Calculated properties

LuCuO2 (P63/mmc, no. 194) / r²SCAN+U / calculated least direct gap 3.22 eV / calculated band gap with spin-orbit coupling 2.98 eV
TlMgScCl6 (P312, no. 149) / PET-OMat-S (machine-learned potential) / lowest optical phonon at the zone centre (negative if imaginary) 35.33 cm⁻¹
Cu2NiF6 (C2/m) / r²SCAN+U / effective density of valence states at 300 K 9.4e+19 per cm³ / distance to the next valence band of its spin 0.25 eV / distance to the valence top of the other spin 0.96 eV
LiY6In5 (Cmmm, no. 65) / DFT-r2SCAN / mean Bader charge (Li) 0.83 e / mean Bader charge (Y) 1.37 e / mean Bader charge (In) -1.81 e
Nb3Mo2Rh (P4/mmm, no. 123) / DFT-r2SCAN / field gradient Vzz (Mo) 3.40 ×10²¹ V/m² / field gradient's asymmetry (Mo) 0.00 / quadrupole coupling size (Mo) 1.81 MHz / highest NQR line (Mo) 0.542 MHz / field gradient Vzz (Rh) -8.36 ×10²¹ V/m² / field gradient's asymmetry (Rh) 0.00
TaSi2/Si (110), with Zr segregation / r²SCAN with HSE06 band edges (remark: this method failed its lab check) / electron barrier 0.49 eV / hole barrier 0.63 eV
cubic rubidium borohydride (F-43m, no. 216) / DFT-r2SCAN / cohesive energy 3.16 eV per atom
CoNi2 (Pnma, no. 62) / r²SCAN + spin-orbit coupling / spin magnetisation 1.22 T
HfSnS4 (P2/m, no. 10), fixed SnPtS4 cell / DFT-HSE06 (remark: doubtful) / calculated smallest direct gap 1.333 eV
Sr2BiScO6 (P21/c, no. 14) / DFT-r2SCAN / electron mass (at 6° from the normal to the ab plane) 0.65 m_e / electron mass (along b) 0.68 m_e / electron mass (at 6° from a) 0.73 m_e
Cu2TaO3 (P2/c) / DFT-r2SCAN / formation energy -1.82 eV per atom
PaRu3B (Pm-3m, no. 221), (110) slab / DFT-r2SCAN / surface energy 2.56 J/m²
Ni(SO4)2 (R3) / r²SCAN+U / effective density of valence states at 300 K 8.9e+20 per cm³ / distance to the next valence band of its spin 0.00 eV / distance to the valence top of the other spin 0.07 eV
Li2Cr2TiS6 (C2/m, no. 12) / DFT-r2SCAN / electron mass (along b) 2.3 m_e / electron mass (at 4° from the normal to the bc plane) 2.8 m_e / electron mass (at 4° from c) 6.6 m_e
Fe2WO6 (Pbcn, no. 60) / r²SCAN+U / energy above hull 10 meV/atom / density 6.82 g/cm³
CaNiSi2 (R-3m) / DFT (LDA) / density of states within about 0.2 eV of the Fermi level 0.294 states/eV per atom / mean Fermi velocity 6.986 10⁵ m/s / energy relative to the Cmcm structure 27.75 meV/atom
MgSnF6 (R-3) / DFT (LDA) / mean electronic relative permittivity 2.128 / long-wavelength refractive index (mean over directions) 1.459 / birefringence (extraordinary less ordinary index) 0.004
Mg2Ga2Se2S3 (P-3m1, no. 164) / r²SCAN+rVV10 / highest mode slope 6.0 cm-1/GPa / highest mode Gruneisen parameter 0.52 / least Gruneisen parameter of modes from 50 cm-1 -0.8 / bulk modulus 40 GPa
BaPd2Al2 (I4/mmm, no. 139), (001) slab / DFT-r2SCAN / work function 1.63 eV
CsCeIn2Cl6 (R3, no. 146) / r²SCAN+U / electrons per atom (filled shells, Cs 5p) 6.0 / band centre from the valence band top (filled shells, Cs 5p) -7.89 eV / electrons per atom (filled shells, Ce 5d) 1.5 / electrons per atom (filled shells, Ce 4f) 1.2 / band centre from the valence band top (filled shells, Ce 4f) -0.20 eV / electrons per atom (filled shells, In 5s) 1.9
Ag7Au2 (P-62m, no. 189) / DFT-r2SCAN / interband ε2 (3 eV) 2.6 / interband ε2 (5 eV) 3.9
C3H5NO2 (P-1, no. 2) / HSE06+BSE / binding energy of the lowest direct exciton 3.050 eV / energy of the lowest bright exciton 5.219 eV / refractive index at 589 nm with excitons 1.680
tetragonal cesium superoxide (I4/mmm, no. 139) / r²SCAN+D4 / volume 23.8 Å³ per atom [measured: volume = 24.55 Å³/atom (diffraction)]
vanadium pentoxide (V2O5) (C2/m, no. 12), sheet, 1L / rVV10 / cleavage energy 0.47 J/m²
La2NiPt4Ga3 (P-4m2, no. 115) / DFT-r2SCAN / reflectance (450 nm) 45 % / reflectance (550 nm) 55 % / reflectance (633 nm) 61 % / reflectance (650 nm) 63 %
rhodium tetrafluoride (RhF4) (Fdd2, no. 43) / PBEsol+U / elastic constant (C11) 77.4 GPa / elastic constant (C12) 49.8 GPa / elastic constant (C13) 21.6 GPa / elastic constant (C22) 87.2 GPa / elastic constant (C23) 27.3 GPa / elastic constant (C33) 30.0 GPa
SrFeCmO4 (I4mm, no. 107) / r²SCAN+U / energy above hull 28 meV/atom / density 8.18 g/cm³ / net moment 0.00 μB per formula unit / formation energy with spin-orbit coupling -2.796 eV/atom
clinopyroxene CaZnGe2O6 (C2/c), holes / r²SCAN + spin-orbit coupling (remark: The holes are so heavy that they may hop rather than move in bands, which the calculation assumes) / Seebeck coefficient at 300 K (doping 1e+18 per cm³) 738 μV/K / Seebeck coefficient at 300 K (doping 1e+19 per cm³) 540 μV/K / Seebeck coefficient at 300 K (doping 1e+20 per cm³) 344 μV/K / Seebeck coefficient at 300 K (doping 1e+21 per cm³) 165 μV/K
CeGdNi2As2 (P-3m1, no. 164) / DFT-r2SCAN / magnetisation 0.83 T / spin polarisation at Fermi level 60 %
defect chalcopyrite zinc gallium telluride / r²SCAN+rVV10 / electron mass (in the ab plane) 0.45 m_e / electron mass (along c) 0.33 m_e
W3Mn3C (Fd-3m, no. 227) / DFT-r2SCAN / highest phonon frequency 708 cm-1 / mean phonon frequency 250 cm-1 / Debye temperature of the mean phonon frequency 479 K / widest phonon gap 298 cm-1 / zero point energy 46.5 meV/atom / isochoric specific heat at 298 K 0.207 J/(g K)
NbWTiC3 (P3m1, no. 156) / DFT-PBEsol / lowest optical phonon at the zone centre (negative if imaginary) 77.87 cm⁻¹